Calculated properties

Task: estimate the non-SCC DFTB (tight binding) result for SiO2 (I41/amd).
Answer: V/N 8 Å^3/atom
Experimentally, SiO2 (P3221) has a volume of 12.56 Å³/atom (298 K, diffraction).

Task: estimate the DFT-r2SCAN result for orthorhombic In1 La1 Pd2 (Pmma).
Answer: V/N 22 Å^3/atom
Experiment gives In1 La1 Pd2 (P63/mmc) a volume of 21.84 Å³/atom (293 K, diffraction).

Task: estimate the DFT-r2SCAN result for orthorhombic Ag3 In8 La3 (Immm).
Answer: V/N 25 Å^3/atom

Task: estimate the DFT-PBEsol result for tetragonal Ca2 La4 Pd1 Pt5 (I4/mmm).
Answer: V/N 23 Å^3/atom

Task: estimate the GAM result for CuGa3As2Te2 (P-4m2).
Answer: V/N 27 Å^3/atom

Task: estimate the DFT-r2SCAN result for RhGe4 (P3121).
Answer: V/N 17 Å^3/atom

Q: What does SevenNet-l3i5 (machine-learned potential) give for orthorhombic Ga1 Li1 S1 Se1 (I2$_1$2$_1$2$_1$)?
A: The V/N is 22 Å^3/atom.

Q: What does DFT-r2SCAN give for rhombohedral F3 O4 P1 Sn3 (R3)?
A: The V/N is 17 Å^3/atom.
As measured, it has a volume of 17.34 Å³/atom (diffraction).